Computed values

At the the Hubbard-I limit (on PBEsol, with multiplets scaled to measurement) level, YbAuHg (P-62m) shows a f-ion oxidation state (Hubbard-I) of 2.
At the the Hubbard-I limit (on PBEsol, with multiplets scaled to measurement) level, Yb2Ge (No. 225) shows a f-ion oxidation state (Hubbard-I) of 2.
At the the Hubbard-I limit (on PBEsol, with multiplets scaled to measurement) level, TbSc4S5 (No. 87) shows a f-ion oxidation state (Hubbard-I) of 3 and an energy to transfer an electron from the valence band to the f shell (Hubbard-I) of 2.5 eV.
According to the Hubbard-I limit (on PBEsol, with multiplets scaled to measurement), Li10Sm2Zn3 (No. 139) has a f-ion oxidation state (Hubbard-I) of 3 and an energy to transfer an electron from the valence band to the f shell (Hubbard-I) of 0.7 eV.